We ran r2SCAN on Ti2Fe3Ir [P63/mmc] and found that its maximum ρλ over the transport axes is 22.4 ×10⁻¹⁶ Ω m² and its transport spin polarization P$_t$ is 23 %.
Experiment gives unstrained Ba2YTaO6 (Fm-3m) a band gap of 4.6 eV (powder, diffuse reflectance). When Ba$_2$YTaO$_6$ [C2/m] (cell parameters taken from Ba$_2$LaTaO$_6$) is calculated with DD-RSH-CAM, the calculated lowest direct band-gap energy E$_{dir}$ is 6.056 eV.
When BeSeO3·H2O [P212121] is calculated with r²SCAN shifted to the HSE06 gap, the direct-transition absorption onset at α = 1 × 10⁴ cm⁻¹ is 6.68 eV, the calculated onset energy in excess of the band gap E$_g$ is 0.10 eV, the direct-transition absorption onset at α = 10 × 10⁴ cm⁻¹ is 6.77 eV, the direct contribution to the absorption coefficient at 589 nm is 0.00 per μm and the photovoltaic efficiency limit of a 0.5 μm film from direct optical transitions is 0.0 %.
We ran r2SCAN on CuSnZn$_2$O$_4$ [Pmm2] and found that its enthalpy of formation is -1.2 eV/atom.